vdW-DF3-opt2 gives C-type O3Y2 a bulk modulus B_0 of 146 GPa. In experiments on O3Y2 (Ia-3), the bulk modulus is 147 GPa (C-type cubic bixbyite, powder, high-pressure XRD).
DFT (r2SCAN) predicts that Ga2MoNi9 (#123) has a Fermi-level density of states of 0.38 per eV per atom.
r2SCAN+rVV10 predicts that C12H12CrO6 (R3) has a mean net atomic charge of Cr from Bader analysis of 1.18 e, a mean net atomic charge of H from Bader analysis of 0.22 e, a mean net atomic charge of C from Bader analysis of 0.29 e and a mean net atomic charge of O from Bader analysis of -1.22 e.
PET-MAD-S 1.6 (machine-learned potential) gives SrRuRhAs2 (I-4m2) a Voigt–Reuss–Hill shear modulus of 33.25 GPa, a Hill Young's modulus E_H of 87.38 GPa, an elastic constant C11 of 167.4 GPa, an elastic constant C12 of 58.53 GPa, an elastic constant C13 of 48.57 GPa and an elastic constant C33 of 92.01 GPa.
DFT (r2SCAN) predicts that GaRuV4 (#123) has a C11 of 353 GPa, a C12 of 110 GPa, a C13 of 126 GPa, a C33 of 257 GPa, a C44 of 127 GPa and a C66 of 112 GPa.
HSEsol gives AgHg2GaTe4 (I-42m) (+2.4% biaxial strain in the (001) plane) a computed E_gap of 0.5 eV.
r2SCAN+U shifted to the HSE06 gap gives LuNiF6 (C2/m) a refractive index at 589 nm at 23° to the c axis of 1.62, a refractive index along the b axis at 589 nm of 1.64 and a principal refractive index at 589 nm (11° from a) of 1.68.
DFT (r2SCAN) predicts that Ge2Hf3 (#127) (T/K = 600) has a frequency at 50% cumulative lattice thermal conductivity of 60 1/cm and a frequency at 90% cumulative lattice thermal conductivity of 108 1/cm.